[r²SCAN] Sc2InGa2 in P4/mbm (remark: metallic, and in good metals electrons carry most of the heat): bulk over shear modulus = 1.54, longitudinal sound speed = 5.21 km/s, transverse sound speed = 3.07 km/s, mean sound speed = 3.41 km/s, Debye temperature = 375 K, minimum lattice thermal conductivity = 0.86 W/(m K)
[r2SCAN+U] NaLiPuBr6 in P-31c: magnetisation = 0.17 T
[r²SCAN] Dy2AlGe2 in P4/mbm: electrons per atom (filled shells, Dy 5d) = 2.3, band centre from the Fermi level (filled shells, Dy 5d) = -2.79 eV, electrons per atom (filled shells, Al 3p) = 2.0, band centre from the Fermi level (filled shells, Al 3p) = -3.78 eV, electrons per atom (filled shells, Ge 4s) = 1.3, band centre from the Fermi level (filled shells, Ge 4s) = -9.42 eV
[r²SCAN] Ca(BH4)2 in P42/m: strongest infrared line = 2440 cm-1, strongest infrared line's intensity = 980 km/mol, total infrared intensity = 3879 km/mol, highest polar longitudinal frequency = 2477 cm-1
[r2SCAN+U shifted to the HSE06 gap] Ba4CaCu2Cr4F28 in C2: calculated onset above band gap = 0.01 eV, onset of direct absorption at 10 per μm = 1.38 eV, direct absorption at 589 nm = 0.25 per μm, efficiency of an ideal solar cell 0.5 μm thick by direct absorption = 24.6 %
[r²SCAN] LiSm2OsO6 in P2_1/c, at a temperature of 300 K: cubic forces at classical thermal displacements percent of harmonic = 16, four phonon percent of heat carrying phonons scattering = 8, tunnelling percent of conductivity = 9
[r²SCAN] SrAl2Ge2O8 in P-3: static dielectric constant = 6.8
[r²SCAN] Y6RhZn in I4/mmm: field gradient Vzz (Rh) = 3.38 ×10²¹ V/m², field gradient's asymmetry (Rh) = 0.14, field gradient Vzz (Zn) = -1.85 ×10²¹ V/m², field gradient's asymmetry (Zn) = 0.12, quadrupole coupling size (Zn) = 5.46 MHz, highest NQR line (Zn) = 1.63 MHz
[HSE] WSeS in P321: calculated least direct gap = 1.72 eV; vs expt.: WSeS (alloy, P63/mmc): optical gap = 1.77 eV (1 layer, micro-photoluminescence peak)
[GGA-PBEsol] Li10SnP2S12 in P4_2mc: electron effective mass = 0.43 electron masses
[r²SCAN] B13Fe55Si12Y20 metallic glass (remark: a learned potential made the glass): density = 5.93 g/cm³
[HSE06 + spin-orbit coupling] sulphotsumoite (Bi3Te2S): undoped conductivity over relaxation time (300 K) = 2.6 ×10¹⁸ per Ω m s, undoped conductivity over relaxation time (600 K) = 7.0 ×10¹⁸ per Ω m s, undoped conductivity over relaxation time (900 K) = 11 ×10¹⁸ per Ω m s
[r²SCAN] ScZrFe2 in Fm-3m: nearest neighbours (Sc–Fe) = 2.77 Å, nearest neighbours (Zr–Fe) = 2.77 Å
[r2SCAN and HSE06] CuZn2WO6 in P1: highest polar longitudinal frequency = 867 cm-1
[HISS] WNbC2 in Pmm2, fixed WMoC2 cell: calculated band gap = 0.00 eV
[r2SCAN+rVV10] Ba5As2O2 in Fmmm: field gradient Vzz (As) = -4.49 ×10²¹ V/m², field gradient's asymmetry (As) = 0.05, quadrupole coupling size (As) = 33.8 MHz, highest NQR line (As) = 16.9 MHz
[r2SCAN+rVV10] Sr3BiS4 in I4/mmm: electrons per atom (filled shells, Bi 6s) = 2.0, band centre from the Fermi level (filled shells, Bi 6s) = -11.60 eV, electrons per atom (filled shells, Bi 6p) = 2.6, electrons per atom (filled shells, S 3p) = 5.2, band centre from the Fermi level (filled shells, S 3p) = -4.05 eV
[r2SCAN+rVV10] Zr2OSe3 in Ibam: formation energy = -1.93 eV per atom
[GGA-PBEsol] LaLuCo2Si2 in Imma, -1.2% uniaxial deformation along [100]: lowest optical phonon at the zone centre (negative if imaginary) = 88.78 cm⁻¹
[r²SCAN] β-silicon nitride: calculated least direct gap = 5.21 eV; vs expt.: Si3N4 (γ, spinel, Fd-3m): band gap = 5.05 eV
[r²SCAN] Li2IrSi3 in P6_3/mmc: root mean square Fermi speed = 0.63 ×10⁶ m/s, states of both spins at Fermi level = 0.25 per eV per atom, electron phonon coupling lambda = 0.53, transport electron phonon coupling = 0.54, phonon energy below which half of the transport coupling lies = 24 meV, phonon energy below which half of the resistivity at 77 K lies = 19 meV; vs expt.: electron–phonon coupling constant = 0.52 (polycrystal, by McMillan's formula, McMillan formula from Tc = 3.7 K and calorimetric Debye temperature)
[HSE] (001) Hg2Cd2ZnTe5 surface in I-4m2, top layer half a layer of Hg, then Te and Hg, from the bulk band edges: surface electron affinity = 4.30 eV
[r2SCAN+U] CaCuPt2O6 in Cmmm: volume = 11.6 Å³ per atom
[r²SCAN] NaC3O3N3H3Cl in P6_3/mmc: energy above hull = 0.0 meV/atom, cohesive energy = 4.82 eV/atom, density = 1.92 g/cm³